First-principles data

[r2SCAN+rVV10] tetragonal Sc5SbTe4 (space group I4/m): avg. Bader vol. (Sc) = 12.5 Å3, avg. Bader vol. (Sb) = 38.3 Å3, avg. Bader vol. (Te) = 37.8 Å3
[r2SCAN+U] hexagonal CsPu3F9 (space group P-6m2): enthalpy of formation = -3.80 eV atom⁻¹
[DFT-r2SCAN] monoclinic Rh2Al9 (space group P21/c): interband ε2 averaged over 800–2500 nm = 41
[HSE06 + spin-orbit coupling] monoclinic Hg2Cr2O8·H2O (space group C2/c), hole-type charge carriers: Seebeck coefficient α for a doping density of 1e+18/cm³ at room temperature = 709 μV/K, Seebeck coefficient α for a doping density of 1e+19/cm³ at room temperature = 511 μV/K, Seebeck coefficient α for a doping density of 1e+20/cm³ at room temperature = 313 μV/K, Seebeck coefficient α for a doping density of 1e+21/cm³ at room temperature = 123 μV/K
[r2SCAN+D3] glassy Sb14Ga10Te59.3Se16.7 (remark: a learned potential made the glass): ΔEf = -0.088 eV atom⁻¹
[r2SCAN+rVV10] monoclinic KZnInCl4 (space group P21/m): magnitude of the Zn quadrupole coupling constant = 3.35 MHz, max. NQR freq. (Zn) = 0.946 MHz, Vzz at the In nucleus = -1.63 ×10²¹ V/m², ηQ(In) = 0.04, magnitude of the In quadrupole coupling constant = 30.4 MHz, max. NQR freq. (In) = 5.06 MHz
[DFT-r2SCAN] rhombohedral Ba6Rh2PtAg (space group R3): shortest Ba–Rh distance = 3.00 Å, shortest Ba–Pt distance = 3.14 Å, shortest Ba–Ag distance = 3.35 Å
[DFT-PBEsol] monoclinic Zr7P4 (space group C2/m): Tc with μ* = 0.10 = 0.59 K, Tc with μ* = 0.16 = 0.00 K
[r2SCAN+rVV10] Fm-3m Ar(100) on P21/c La2Si2O7(011): work of separation = 0.163 J/m^2, d_min (film–substrate) = 3.26 Å, interface dipole = 0.0954 eV
[DFT-PBEsol] M-TbTaO4 (010) surface, 10.9-Å-thick slab: γ_surf = 1.44 J/m^2
[AM05+SOC] cubic NbRuCoAl (space group F-43m): net magnetic moment μ = 0.24 Bohr magnetons per atom
[DFT-PBEsol] cubic Ba2TiPdO6 (space group Fm-3m): volume = 12.6 Å³/atom
[r2SCAN shifted to the HSE06 gap] Li2CeSc2Se6 (space group C2/m): calculated excess of the optical onset over the energy gap = 0.32 eV, absorption threshold for vertical transitions at α = 10 μm⁻¹ = 2.49 eV, α_dir(589 nm) = 0.21 per μm, ideal solar cell efficiency for a 0.5 μm thick absorber with direct absorption only = 16.2 %
[PET-OMat-S (machine-learned potential)] α-Li3N, -1.2% (0001) biaxial strain: volume = 10.8 Å³/atom; vs experiment: unstrained Li3N (P6/mmm): volume 11.36 Å³/atom (diffraction)
[DFT-r2SCAN] orthorhombic AgTaO3: me* = 0.47 m_e
[DFT-r2SCAN] orthorhombic TaSn2 (001) surface (space group Fddd), half a layer of Sn termination above Sn: work function φ = 4.35 eV